Simulation summary

crystal  space group  system  functional  remark  result  experiment
ordered Zr0.25Ti0.75Zn2  P3m1, No. 156  point defect V_Ti^{×} (next to 1 Ti, 12 Zn and 3 Zr), supercell of 36 atoms  r2SCAN+D3(BJ)-ATM  -  DOS within ~0.4 eV of EF 0.469 states/eV per atom; spin polarization P close to the Fermi level -4.39 %; total spin magnetic moment of the cell 13.66 Bohr magnetons; largest atomic spin magnetic moment 1.354 Bohr magnetons  -
silver gold indium antimonide AgAu5In4Sb4  P-1, No. 2  under 3 GPa  GGA-PBEsol  -  DOS within ~0.4 eV of EF 0.368 states/eV per atom  -
Ti8GaN4  I4/m  -  GGA-PBEsol  -  DOS within ~0.4 eV of EF 0.551 states/eV per atom  -
AgSi2Bi2As  Cc, No. 9  -  GGA-PBEsol  -  DOS within ~0.4 eV of EF 0.241 states/eV per atom  -
KCoF3  P4/mmm  -  r²SCAN  -  DOS within ~0.4 eV of EF 0.698 states/eV per atom; largest atomic spin magnetic moment 2.732 Bohr magnetons  ordered moment 3.33 μB (powder, for Co, neutron diffraction)
CaNbIr2Al intermetallic  I-4m2, No. 119  -  OFR2  -  DOS within ~0.4 eV of EF 0.717 states/eV per atom  -
Zr6AgIn  Pm-3  neutral In vacancy, 32-atom cell  r²SCAN  -  DOS within ~0.4 eV of EF 1.034 states/eV per atom  -
ZrNbSb  Pnma  -  SOGGA11  -  DOS within ~0.4 eV of EF 0.500 states/eV per atom  -
SrEu2Bi2  P-3m1  -  TASK  -  DOS within ~0.4 eV of EF 2.126 states/eV per atom; spin polarization P close to the Fermi level 99.94 %; largest atomic spin magnetic moment 6.643 Bohr magnetons  -
Ti3NbC2N2  Pm, No. 6  point defect W_Nb (next to 4 C and 2 N), substituted fraction x = 1/4  GGA-PBEsol  -  DOS within ~0.4 eV of EF 0.350 states/eV per atom  -
Nb2Pt3S8Se2  P-3m1, No. 164  point defect V_Pt^{×} (next to 6 Se), supercell of 45 atoms  rMS-RPBEl  doubtful: the cells may differ in a second way, such as a distortion that only some of them made, so their differences needn't come from the stated change  DOS within ~0.4 eV of EF 0.341 states/eV per atom  -
PdPb  Pnma  -  MN15-L  -  DOS within ~0.4 eV of EF 0.336 states/eV per atom  -
Nb4Co3 intermetallic  P6/mmm, No. 191  -  SOGGA11  -  DOS within ~0.4 eV of EF 1.169 states/eV per atom  -
LaLu2Ag intermetallic  P4mm, No. 99  -  GGA-PBEsol  -  DOS within ~0.4 eV of EF 1.304 states/eV per atom; frequency of the highest optical mode at Γ in the computed cell 114.7 1/cm  -
rock salt CdO  -  point defect S_O, substituted fraction x = 1/16  BLYP  -  DOS within ~0.4 eV of EF 0.207 states/eV per atom  -
HfMnCu3Zn intermetallic  R3m, No. 160  -  r²SCAN  not the ground state  DOS within ~0.4 eV of EF 0.599 states/eV per atom; spin polarization P close to the Fermi level -38.88 %; frequency of the highest optical mode at Γ in the computed cell 352.8 1/cm; largest atomic spin magnetic moment 3.537 Bohr magnetons  -
hafnium zirconium titanium telluride HfZrTi2Te8  P2/m, No. 10  m/n superlattice, m = 1, n = 1  r2SCAN+D3(BJ)  doubtful: the k-mesh, or the interpolation on it, may be too coarse  DOS within ~0.4 eV of EF 0.377 states/eV per atom  -
Y2AuZn7  P-4m2  -  HSE  -  DOS within ~0.4 eV of EF 0.440 states/eV per atom  -
Ba3Hf3Sb5P  Cm, No. 8  -  GGA-PBEsol  -  DOS within ~0.4 eV of EF 0.308 states/eV per atom; Voigt–Reuss–Hill shear modulus 27.99 GPa; Young's modulus (Voigt–Reuss–Hill average) 72.10 GPa; frequency of the highest optical mode at Γ in the computed cell 248.7 1/cm; excess enthalpy over a mechanical mixture of R-3m BaHfP2 and R-3m BaHfSb2 13.64 meV per atom; Voigt-Reuss-Hill Poisson ratio ν_VRH 0.288  -
Pt9AlGa2 intermetallic  P-3m1, No. 164  -  r²SCAN  -  DOS within ~0.4 eV of EF 0.575 states/eV per atom; frequency of the highest optical mode at Γ in the computed cell 227.7 1/cm; excess enthalpy over a mechanical mixture of Pm-3m Pt3Al and Pm-3m Pt3Ga 0.364 meV per atom  -
titanium platinum sulfide TiPt3S8  P-3m1, No. 164  -  rVV10  -  DOS within ~0.4 eV of EF 0.213 states/eV per atom  -
NbNiPt  Pma2  -  DFT-LDA  -  DOS within ~0.4 eV of EF 1.252 states/eV per atom; largest atomic spin magnetic moment 0.000 Bohr magnetons  -
MgHfRh4Zn2  P4/mmm  P4/mmm order with 100% unlike pairs  DFT-LDA  -  DOS within ~0.4 eV of EF 0.403 states/eV per atom  -
Ge11C5  P3m1, No. 156  -  BLYP  -  DOS within ~0.4 eV of EF 0.149 states/eV per atom  -